DFT results

According to a learned potential, harmonic, on a structure that the potential relaxed and DFT didn't, lithium borofluoride (LiBF4) (Imma, orthorhombic) has an ω_upper/ω_lower of the lowest phonon gap (MLIP, 1 if none) of 1.19, a MLIP zero-point energy E_ZPE of 85.0 meV/atom and a vibrational entropy at 298 K from a machine-learning potential of 111.6 J/(mol K). According to PBEsol, harmonic, Eu₂CuO₄ (I4/mmm, tetragonal) has a PBEsol vibrational entropy S_vib at 298 K of 170.8 J/(mol K), a min ωph(q) over cell-doubling q (PBEsol, < 0 if imaginary) of 54 cm⁻¹, a highest zone-centre vibrational frequency in PBEsol neglecting LO–TO splitting of 556 cm⁻¹, a mean vibrational frequency calculated with the PBEsol functional of 270 cm⁻¹, an E_ZPE from PBEsol phonons of 50.2 meV/atom and an ω_upper/ω_lower for the first phonon band gap (PBEsol, 1 if none) of 1. At the PBEsol, quasi-harmonic to first order, at constant pressure, with the electrons' part, if any level, YCuSi (P63/mmc) shows an isobaric heat capacity Cp at 300 K (PBEsol) of 70.8 J/(mol K). According to LDA, galena (lead sulphide) (PbS) (Fm-3m, cubic) has a mean coefficient of linear thermal expansion at T = 300 K of 16.52 ×10⁻⁶ K⁻¹, a Grüneisen coefficient at a temperature of 300 K of 2.018, a heat capacity at constant pressure (300 K) of 49.62 J/(mol K) and an entropy at 298.15 K of 86.66 J/(mol K). In the lab, PbS (Fm-3m) shows a linear thermal expansion coefficient of 19 10⁻⁶/K (cubic, single crystal), a Grüneisen parameter of 1.94 (298 K, from measured expansion, compressibility, heat capacity), a heat capacity of 49.6 J/(mol K) (galena, 273 K) and a standard entropy of 91.2 J/(mol K) (298.15 K, evaluated compilation). According to r²SCAN, harmonic, Li₃LaBi₂ (P-3m1, trigonal) has a DFT (r2SCAN) vibrational entropy at T = 298 K of 215.4 J/(mol K), a lowest phonon frequency at cell-doubling wave vectors from r2SCAN (negative values denote imaginary modes) of 34 cm⁻¹, a highest Γ-point phonon frequency without LO-TO splitting (r2SCAN) of 348 cm⁻¹, a centre of gravity of the r²SCAN vibrational density of states of 176 cm⁻¹, a r2SCAN zero-point vibrational energy of 32.7 meV/atom and a r2SCAN most negative phonon frequency (0 if no imaginary modes) of 0 cm⁻¹. At the r²SCAN, quasi-harmonic to first order, at constant pressure, with the electrons' part, if any level, ErGa₂ (P6/mmm, hexagonal) shows a r2SCAN-calculated heat capacity Cp at 300 K of 73.5 J/(mol K). According to PBEsol, quasi-harmonic to first order, at constant pressure, with the electrons' part, if any, YZn4Al4P8 (P3m1) has an isobaric heat capacity Cp at 300 K (PBEsol) of 372 J/(mol K). According to PET-OMat, quasi-harmonic to first order, at constant pressure (on a structure that the potential relaxed and DFT didn't), MgNi₄O₅ (I4/m, tetragonal) has a heat capacity at constant pressure at 300 K by a learned potential of 207 J/(mol K). At the PET-OMAD-S (machine-learned potential) level, xenotime-type scandium(III) phosphate (ScPO4) shows a lowest ω_opt(Γ) (< 0 if imaginary) of 121.4 cm⁻¹, a mean coefficient of linear thermal expansion at T = 300 K of 5.090 ×10⁻⁶ K⁻¹, a linear thermal expansion coefficient perpendicular to the c axis at 300 K of 4.247 ×10⁻⁶ K⁻¹, a CTE ∥ c at 300 K of 6.774 ×10⁻⁶ K⁻¹, a Grüneisen coefficient at a temperature of 300 K of 0.888 and a heat capacity at constant pressure (300 K) of 99.00 J/(mol K). In the lab, ScPO4 (I41/amd) shows a linear thermal expansion coefficient of 5.5 10⁻⁶/K (zircon, 293 to 1473 K, average over axes, high-temperature XRD), a linear thermal expansion coefficient of 8.4 10⁻⁶/K (zircon, along c, 293 to 1473 K, high-temperature XRD) and a heat capacity of 93.05 J/(mol K) (298 K). According to PET-OMAD-S (machine-learned potential), IrSn₂ (Fm-3m, cubic) has a lowest ω_opt(Γ) (< 0 if imaginary) of 144.7 cm⁻¹, a mean coefficient of linear thermal expansion at T = 300 K of 9.689 ×10⁻⁶ K⁻¹, a Grüneisen coefficient at a temperature of 300 K of 1.839, a heat capacity at constant pressure (300 K) of 73.62 J/(mol K) and an entropy at 298.15 K of 119.70 J/(mol K). At the PBEsol, quasi-harmonic to first order, at constant pressure, with the electrons' part, if any level, K₂PdC₂ (P-3m1, trigonal) shows an isobaric heat capacity Cp at 300 K (PBEsol) of 107.0 J/(mol K). At the r²SCAN, harmonic, at constant volume level, willemite-II trisilicon tetranitride (Si3N4) shows a CV(298 K) from r2SCAN harmonic phonons of 90.3 J/(mol K). Experimentally, Si3N4 (phase not stated) has a heat capacity of 100 J/(mol K) (ceramic, 298 K). According to PET-OMAD-S (machine-learned potential), cubic perovskite potassium magnesium hydride (KMgH3) has a lowest ω_opt(Γ) (< 0 if imaginary) of 181.5 cm⁻¹, a mean coefficient of linear thermal expansion at T = 300 K of 16.06 ×10⁻⁶ K⁻¹, a Grüneisen coefficient at a temperature of 300 K of 0.892, a heat capacity at constant pressure (300 K) of 74.20 J/(mol K) and an entropy at 298.15 K of 74.30 J/(mol K). At the self-consistent phonons (a learned potential corrected by r²SCAN, on DFT's structure as the potential relaxed it when warm) level, CuScTe₂ (P3m1, trigonal) (temperature: 300) shows a vibrational contribution to the free energy at 300 K by SCPH with an interatomic potential corrected to the r2SCAN level of -46.3 meV/atom, a S_vib (300 K, SCPH, r2SCAN-corrected MLIP) of 162.8 J/(mol K), an onset temperature of phonon stability (SCPH, ML potential corrected to r²SCAN) of 0.0 K and a σ^A (300 K, SCPH, r2SCAN-corrected MLIP, no zero-point motion) of 0.30. At the GGA-PBEsol level, ordered BeTe₀.₂₅Se₀.₇₅ (P-43m, cubic) shows a mean coefficient of linear thermal expansion at T = 300 K of 7.179 ×10⁻⁶ K⁻¹, a Grüneisen coefficient at a temperature of 300 K of 0.867, a heat capacity at constant pressure (300 K) of 40.20 J/(mol K) and an entropy at 298.15 K of 45.94 J/(mol K). At the GGA-PBEsol level, ε-HfH2 (I4/mmm) shows a lowest ω_opt(Γ) (< 0 if imaginary) of 1087 cm⁻¹, a mean coefficient of linear thermal expansion at T = 300 K of 5.653 ×10⁻⁶ K⁻¹, a Grüneisen coefficient at a temperature of 300 K of 1.370, a heat capacity at constant pressure (300 K) of 29.556 J/(mol K) and an entropy at 298.15 K of 40.83 J/(mol K).